Computed values

r2SCAN with HSE06's shift run on S-As-In-Se glass (22 at.% As, 17 at.% In and 12 at.% Se, balance S) (remark: a learned potential made the glass) finished: index of refraction at 1550 nm = 2.559
r2SCAN + SOC run on CuK2P (Cmcm), electron transport finished: maximum S²σ/τ at 300 K for abs(S) ≥ 100 μV/K = 3.5 ×10¹⁰ W/(m K² s), maximum S²σ/τ at 600 K for abs(S) ≥ 100 μV/K = 10 ×10¹⁰ W/(m K² s), maximum S²σ/τ at 900 K for abs(S) ≥ 100 μV/K = 23 ×10¹⁰ W/(m K² s)
an independent-particle absorption spectrum (r2SCAN, shifted to HSE06's gap) run on Hg2Mo2O7 (P-1) finished: calculated absorption onset relative to the band gap = 0.13 eV, optical birefringence at 589 nm = 0.461, index of refraction at 589 nm = 2.53
HSE06 run on Se2Te (Cmmm) finished: calculated Eg (with SOC) = 0.00 eV
r2SCAN run on Cu2GaO7SmSr2 (Ima2) finished: formation energy per atom = -2.35 eV per atom
r2SCAN run on MgGaAlO4 (Imma) finished: electronic part of the relative permittivity at the r²SCAN level = 3.25
r2SCAN+rVV10 run on Ir(111) on HfO2(−111) (baddeleyite structure) finished: interface distance d_int = 1.91 Å
r2SCAN run on B2Ga2Mg4Si (P-6m2) finished: intermediate-to-maximum principal plasma frequency ratio = 1, integrated solar absorptance A_sol of an optically flat surface = 23 %, visible light transmission (VLT) at 10 nm film thickness = 22 %, quasi-static Q_LSPR (−ε1/ε2) at 633 nm = 0.85, reflectance R at λ = 633 nm = 70 %, ΔR between polarizations at 633 nm = 39 points
r2SCAN run on Mn5O13Sr5 (P4/m) finished: atomic volume = 12.2 Å³ per atom [observed: volume 12.29 Å³/atom (293 K, diffraction)]
r2SCAN+rVV10 run on AlBeC4Zr3 (R3m) finished: modulus of elasticity in shear = 178 GPa, elastic modulus = 421 GPa
r2SCAN run on InPdSr (Pnma) finished: phonon energy ħω below which 50% of the resistivity ρ(77 K) arises = 9.5 meV
r2SCAN run on AlRu/amorphous ZrO2 (remark: a learned potential made the glass; this method failed a lab check: effective work function on HfO₂) finished: effective work function (EWF) = 3.922 eV
r2SCAN run on Co2Hf2InIr2Sn (P-4m2), on the lattice of Hf2Ir2Co2ZnIn finished: reflectance R at λ = 589 nm = 41.52 %, index of refraction at 589 nm = 4.306, imaginary part of the refractive index at 589 nm = 1.140, index of refraction at 193 nm = 1.847, imaginary part of the refractive index at 193 nm = 2.499
r2SCAN run on IrMoTa6 (I4/mmm) finished: plasma frequency = 5.73 eV, root mean square (RMS) electron velocity on the Fermi surface = 6.80 ×10⁵ m/s, λ × ρ0 = 10.9 ×10⁻¹⁶ Ω m², minimum plasma frequency = 4.39 eV, ħω_p (max) = 6.29 eV, product of resistivity and electron mean free path along the most favourable axis = 9.02 ×10⁻¹⁶ Ω m²
r2SCAN run on CaNiAl9 (P63/mmc) finished: percent change in lattice parameter a per 1% change in volume = 0.38, percent expansion of the c axis for 1% volume expansion = 0.23
r2SCAN run on CuMg3Ru2Sn3 (P-62m) finished: main component Vzz of the EFG tensor at Sn = 8.87 ×10²¹ V/m², asymmetry parameter η of the Sn EFG tensor = 0.50